Computed values

With PBEsol, we obtain for Zr3N2 in Immm, orthorhombic an atomic volume of 14.3 Å³ per atom. With HSE06+D3, we obtain for Hg3AsTe4I in P6_3mc, hexagonal an atomic volume of 31.2 Å³ per atom. With r2SCAN+rVV10, we obtain for CoAlCrS4 in P3m1, trigonal an atomic volume of 18.6 Å³ per atom. Calculations on AlBNAs in R3m, rhombohedral (-3% uniaxial strain along [0001]) with SCAN yield an atomic volume of 12.0 Å³ per atom. Experiment gives unstrained AlAs (F-43m) a volume of 22.67 Å³/atom (diffraction). Calculations on B3 AlAs (-0.5% uniaxial strain along [001]) with r²SCAN yield an atomic volume of 22.8 Å³ per atom. Calculations on Fe3ZnH in Pm-3m, cubic with r²SCAN yield an atomic volume of 9.9 Å³ per atom. With r2SCAN+rVV10, we obtain for Li2GaBi in Fm-3m an atomic volume of 19.7 Å³ per atom. With revPBE, we obtain for zincblende BeS in F-43m, cubic (at 3 GPa) an atomic volume of 14.3 Å³ per atom.